Computed values

Q: What does r²SCAN + spin-orbit coupling give for holes in SrTi(PO4)2 (C2/c)?
A: The Seebeck coefficient at 600 K and a carrier concentration of 1e+18 cm⁻³ is 816 uV/K, the Seebeck coefficient at 600 K and a carrier concentration of 1e+19 cm⁻³ is 617 uV/K, the Seebeck coefficient at 600 K and a carrier concentration of 1e+20 cm⁻³ is 419 uV/K and the Seebeck coefficient at 600 K and a carrier concentration of 1e+21 cm⁻³ is 220 uV/K.

Q: What does r2SCAN meta-GGA give for YbO(OH) (Pnma)?
A: The total magnetic moment per atom is 0.25 Bohr magnetons per atom.

Q: What does r²SCAN+U+rVV10 give for KCaTiBr6 (C2/c)?
A: The conduction-band effective mass is 18.00 m0.

Q: What does r²SCAN+U give for Mn3FeNb8O24 (P2)?
A: The occupation n_2p per O atom is 4.9 and the barycentre of the filled part of the O 2p band referenced to the valence band edge Ev is -4.20 eV.

Q: What does r2SCAN meta-GGA give for LaNb(PO4)2(SO4) (Cc)?
A: The average volume per atom is 15.9 Å3/atom.

Task: estimate the HSE06 hybrid DFT result for Cu3ZnF8 (P1).
Answer: theoretical energy band gap 4.26 eV

Q: What does HSE06 + spin-orbit coupling give for holes in SrMgF4 (Cmc21) (remark: The holes are so heavy that they may hop rather than move in bands, which the calculation assumes)?
A: The Seebeck coefficient at room temperature and a carrier concentration of 1e+18 cm⁻³ is 801 uV/K, the Seebeck coefficient at room temperature and a carrier concentration of 1e+19 cm⁻³ is 603 uV/K, the Seebeck coefficient at room temperature and a carrier concentration of 1e+20 cm⁻³ is 404 uV/K and the Seebeck coefficient at room temperature and a carrier concentration of 1e+21 cm⁻³ is 206 uV/K.

Task: estimate the r2SCAN meta-GGA result for a-Fe0.67Y0.18B0.15 (remark: a learned potential made the glass).
Answer: density ρ 6.36 g/cm^3

Task: estimate the r²SCAN+rVV10 with HSE06 band edges result for orthorhombic Cu3AsS4(010) on orthorhombic CaPtO3(010).
Answer: VBO (film − the substrate) 0.535 eV and CBO (film − the substrate) -1.60 eV

Q: What does r2SCAN meta-GGA give for VAl (Cmmm)?
A: The bulk modulus is 113 GPa.

Q: What does PET-OMAD-S (machine-learned potential) give for Cu2CdCl4 (P-42m)?
A: The bulk modulus is 24 GPa.

Task: estimate the MACE-MPA-0 (machine-learned potential) result for Sc6CuAuIn4 (I4/mmm) (biaxially strained by +1.5% in the (001) plane).
Answer: lowest ω_opt(Γ) (< 0 if imaginary) -30.20 cm-1

Q: What does r²SCAN+rVV10 and r²SCAN give for Te3SeO8 (P-1)?
A: The wavenumber ν̃ of the most intense IR line is 584 cm-1, the integrated intensity of the strongest infrared absorption band is 2293 km/mol, the sum of infrared (IR) band intensities is 12616 km/mol and the maximum polar-mode LO frequency ωLO is 824 cm-1.

Q: What does r²SCAN+rVV10 give for non-crystalline Si0.52Al0.28P0.2O1.96 (remark: a learned potential made the glass)?
A: The average Al Born effective charge Z* is 2.70 e, the average O Born effective charge Z* is -1.58 e, the average P Born effective charge Z* is 3.45 e and the average Si Born effective charge Z* is 3.17 e.

Q: What does r2SCAN meta-GGA give for Mg5Pd2AuIn2 (P4/mbm)?
A: The mean Bader atomic volume of magnesium is 6.7 Å^3, the mean Bader atomic volume of palladium is 31.6 Å^3, the mean Bader atomic volume of gold is 38.4 Å^3 and the mean Bader atomic volume of indium is 30.9 Å^3.

Q: What does r2SCAN meta-GGA give for an YAsP4(100) slab (P21/m) (outermost layer Y, subsurface As)?
A: The outward displacement of the outermost Y atoms relative to the slab centre is -1.70 Å.

Task: estimate the r2SCAN meta-GGA result for Zn6S5Se (P31m).
Answer: lowest ω_opt(Γ) (< 0 if imaginary) 68.28 cm-1, average lattice thermal conductivity at room temperature 23.31 W/(m K), lattice thermal conductivity perpendicular to the c axis at room temperature 22.94 W/(m K), κph ∥ c at room temperature 24.05 W/(m K) and mean κ_lat of the monoisotopic crystal at room temperature 24.91 W/(m K)

Task: estimate the r²SCAN+rVV10 result for La3MgGaSe7 (P63).
Answer: formation energy relative to the convex hull 0.0 meV/atom, cohesive energy Ec 4.93 eV atom⁻¹ and density ρ 5.71 g/cm^3

Q: What does mBEEF give for BaAu2Ga2 (I4/mmm) (+2.25% uniaxial strain parallel to [001])?
A: The DOS within ~0.2 eV of EF is 0.516 states/eV per atom, the strain energy Es is 2.305 meV/atom and the axial stress under uniaxial loading (tensile positive) is 1.143 GPa.

Task: estimate the r2SCAN meta-GGA result for Ti2Fe2Zn (Immm).
Answer: abs. cross section per particle volume (small sphere in water, 400–700 nm) 12 μm²/μm³ and abs. cross section per particle volume (small sphere in water, 700–1350 nm) 5.2 μm²/μm³

Task: estimate the r2SCAN meta-GGA result for Cr4Rh2Ir3 (C2/m).
Answer: plasma frequency 2.93 eV, rms electron group velocity at EF 2.30 ×10⁵ m/s, figure of merit ρ0λ 14.7 ×10⁻¹⁶ Ω m², lowest plasma frequency ωp 2.31 eV, ωp,max 3.49 eV and product of bulk resistivity and mean free path (ρ0λ) along the optimal axis 10.7 ×10⁻¹⁶ Ω m²

Task: estimate the HSE06 hybrid DFT result for paraelectric SbSI.
Answer: lattice parameter a 9.001 Å, unit cell dimension b 4.087 Å and c lattice constant 10.752 Å
Experiment gives it a = 8.52, b = 4.1, c = 10.13 Å (diffraction, on the paper's own axes).

Q: What does r²SCAN+U give for Rb2NaTi3F12 (P21/m)?
A: The formation energy relative to the convex hull is 0.0 meV/atom and the density ρ is 3.35 g/cm^3.

Task: estimate the PET-OMAD-S (machine-learned potential) result for chalcopyrite ZnGeSb2 (I-42d) (-1.5% biaxial strain in the (001) plane).
Answer: lowest ω_opt(Γ) (< 0 if imaginary) 49.44 cm-1

Task: estimate the HSE06 hybrid DFT result for In2Sc3BN6 (Pm) (remark: doubtful: it includes the strain energy of another functional's geometry).
Answer: enthalpy of formation -0.86 eV atom⁻¹

Task: estimate the r2SCAN meta-GGA result for Sc5Sn2Sb2 (Cmce).
Answer: total magnetic moment per atom 0.13 Bohr magnetons per atom

Task: estimate the r²SCAN+U result for Ba3Hf2MoO9 (C2/m).
Answer: elastic modulus c46 23.7 GPa

Q: What does rVV10 give for Ga2Se2Te (R3m)?
A: The enthalpy of formation is -0.29 eV atom⁻¹.

Task: estimate the r²SCAN+rVV10 result for RbNaAgSb (P21/m).
Answer: theoretical energy band gap 0.87 eV

Q: What does r²SCAN+rVV10 give for InCr3VTe8 (R3m)?
A: The volume magnetization μ0M is 0.32 T and the spin polarization at the Fermi level is 90 %.

Q: What does r²SCAN+rVV10 give for Rb3BiSc2Se6 (C2/m)?
A: The average Rb Bader charge is 0.78 e, the average Bi Bader charge is 1.20 e, the average Sc Bader charge is 1.83 e and the average Se Bader charge is -1.20 e.

Q: What does r2SCAN meta-GGA give for SrMnIn4 (Cmcm)?
A: The principal EFG component Vzz at the Sr site is 1.54 ×10²¹ V/m², the ηQ(Sr) is 0.58, the abs(CQ) for Sr is 11.3 MHz, the highest Sr NQR frequency is 1.84 MHz, the principal EFG component Vzz at the Mn site is -1.40 ×10²¹ V/m² and the ηQ(Mn) is 0.70.